Computed values

r2SCAN+D3(BJ) predicts that Cd3Zn3S2Te4 (space group Cm) has a formation energy of -0.59 eV per atom.
r2SCAN+U predicts that NaGd2WO6 (space group C2/m) has a formation energy of -2.94 eV per atom.
LDA gives Al2Se5 (space group I4/m) a formation energy of -0.58 eV per atom.
r²SCAN gives Bi2ZnF11 (space group Ibam) a formation energy of -2.10 eV per atom.
r²SCAN predicts that Cr5Co7Ga4 (space group P-43m) has a formation energy of -0.05 eV per atom.
r²SCAN gives Sr2Ag3Ga4Al (space group P-4m2) a formation energy of -0.35 eV per atom.
r²SCAN predicts that LaMnFeS4 (space group Imma) has a formation energy of -1.26 eV per atom.
r²SCAN predicts that CaTaN2 (space group R-3m) has a formation energy of -1.43 eV per atom. When CaTaN2 (R-3m) is measured, the formation enthalpy is -643.7 kJ/mol (powder, high-temperature oxide melt drop solution calorimetry).
r²SCAN predicts that Li2ZnGeS4 (space group Pc) has a formation energy of -1.04 eV per atom.
r²SCAN predicts that Zr2CoCu (space group Fm-3m) has a formation energy of -0.20 eV per atom.
r2SCAN+U+rVV10 gives VMoO5 (vanadyl molybdate) (space group P4/n) a formation energy of -2.13 eV per atom.
r²SCAN predicts that Ba12Ir2Au5 (space group C2/m) has a formation energy of -0.51 eV per atom.
r2SCAN+rVV10 gives Fe2VSe4 (space group C2/m) a formation energy of -0.56 eV per atom.
r²SCAN gives Zr5MnBi3 (space group P-62m) a formation energy of -0.38 eV per atom.
rMS-RPBEl gives Ag2HgSiS3Te (space group Cm) (remark: doubtful: it includes the strain energy of another functional's geometry) a formation energy of -0.19 eV per atom.
r²SCAN predicts that Y5Al4 (space group C2/m) has a formation energy of -0.41 eV per atom.